DFT results

Rb2InMoF6 (space group Fm-3m, #225) | r²SCAN+U | net magnetic moment μ: 0.0 μ_B/atom
Rb2TlCl5 (space group I4mm, #107) | LDA | electron effective mass: 0.44 m₀
ZrTiSbAs (space group P-6m2, #187), antimony-121 Mössbauer spectra | r2SCAN | site-averaged isomer shift δ_IS (rel. to InSb): 1.23 mm/s
Cs2KRuO4 (space group I-4) | r2SCAN | E_above_hull: 37 meV/atom | E_coh per atom: 3.91 eV/atom | density ρ: 4.39 g/cm³
K3CeSb2Te6 (space group C2/m, #12) | r²SCAN+rVV10 | net magnetic moment μ: 0.1 μ_B/atom
C18H10Cl2O2Se2 (space group P-1, #2), P = 1 GPa | r²SCAN+D3(BJ) (remark: doubtful) | electron effective mass: 5.50 m₀
Rb3P6N11 (space group P4_132, #213) | r2SCAN | bandgap pressure coefficient α_P: 92.7 meV/GPa | calculated change in band gap per unit volumetric strain: -6.45 eV | calculated volume deformation potential of the minimum direct band gap: -6.45 eV | inverse volume compressibility: 69.5 GPa
SrAlSiH (space group P3m1, #156) | r2SCAN | largest linear electro-optic coefficient: 9.07 pm/V | maximum electro-optic figure of merit n³r: 275 pm/V | largest electro-optic n³r normalised to the permittivity along the field: 15.6 pm/V
3C-SiC (space group F-43m), V on Si's site, in the growth that favours it most | r²SCAN with HSE06 band edges (remark: further charges may be stable) | formation energy at the VBM for charge state +1: 1.20 eV | formation energy at the VBM for charge state 0: 2.60 eV | formation energy at the VBM for charge state -1: 5.13 eV
LaScO2Se (space group Cmcm, #63) | AM05 (remark: doubtful) | m_h* (harmonic average over directions): 0.652 m₀
Sr2CrCl6 (space group P2_1/c, #14) | r²SCAN+U+rVV10 | electron effective mass: 25.00 m₀
SrHfSiO5 (space group C2/c, #15), ion: Mn2+, site: Sr | a hybrid's calculation of manganese's light (HSE06 ΔSCF on r²SCAN+U's structure, scaled to measurement) | Mn²⁺ emission energy: 2.05 eV
P6_3/mmc Os (0001) on P-3m1 Mg3Sb2 (0001) | r²SCAN+rVV10 with HSE06 band edges (remark: this method failed a lab check: a barrier's change between two metals on one substrate) | electron injection barrier: -0.280 eV | hole injection barrier: 0.797 eV
Sc11Mg9Rh4 (space group Cmmm, #65) | r2SCAN | saturation magnetization: 0.020 T | Fermi-level spin polarization: -1 %
Rb2Pb3Cl8 (space group C2/m, #12) | r²SCAN+rVV10 | electron effective mass along b: 0.40 m₀ | m_e* at 4° from c: 0.71 m₀ | effective mass of electrons at an angle of 4° to the normal of the (100) plane: 1.6 m₀
K2NpIr3O12 (space group R-3m, #166) | r2SCAN | m(Np): -1.03 μB